LDA gives As3InS3Se3 (R3m) a calculated bandgap of 0.21 eV.
r2SCAN predicts that B2 ZrOs has a phonon-limited resistivity at 300 K along the most conductive direction (r2SCAN) of 4.07 μΩ-cm, a r2SCAN electrical resistivity anisotropy ratio (max/min) of 1, a phonon-limited resistivity at 77 K from the Ziman formula (r2SCAN) of 0.54 μΩ-cm, a r2SCAN phonon-limited TCR at 300 K of 0.37 % per K, a Drude momentum relaxation time at T = 300 K calculated with r²SCAN of 51.6 fs and a r2SCAN plasma frequency of 4.82 eV.
PBEsol gives zinc-blende InSb (F-43m) an estimated Vickers hardness (empirical correlation) of 3.035 GPa, a longitudinal sound velocity v_l (polycrystalline) of 3.500 km/s, a polycrystalline shear wave velocity of 1.884 km/s and a Debye temperature from elastic constants of 192.0 K. In the lab, it shows a microindentation hardness of 225 kgf/mm² (zinc blende, 20 g load, PMT-3 microhardness tester), a longitudinal speed of sound of 3.8 km/s, a transverse speed of sound of 1.91 km/s (293 K) and a Debye temperature of 204 K (sphalerite, 300 K).
rev-vdW-DF2 gives Bi3TeI (R3m) a calculated density of 7.78 g/cm³ and an electronic density of states at the Fermi level N(E_F) of 0.02 per eV per atom.
r2SCAN gives rhodium vanadium oxide (RhVO4) (Cmcm) an average volume per atom of 12.0 Å3/atom.
PBEsol predicts that rubidium iron bromide (RbFeBr4) (P4/mmm) has a highest spin magnetic moment among all atomic sites of 3.503 Bohr magnetons.
r2SCAN gives Cs2CaSnO4 (I-4) a r2SCAN electronic dielectric constant of 3.05.
PBE gives Li3SbSe3 (R-3) a hole effective mass (harmonic mean over directions) of 1.095 m_e.
r2SCAN gives strontium germanide (SrGe4) (I4/mmm) a formation energy from the elements of -0.17 eV/atom.
r2SCAN gives lithium magnesium boride (Li7MgB7) (P-6m2) an average volume per atom of 10.3 Å3/atom.
r2SCAN predicts that AlAsO4 (P21212) has an average volume per atom of 8.8 Å3/atom. Experimentally, AlAsO4 (P3121) has a volume of 13.61 Å³/atom (173 K, diffraction).
rVV10 gives a 2D sheet of SnBiSbSe4 (R3m) (1-layer slab) a cleaving energy of 0.41 J/m^2.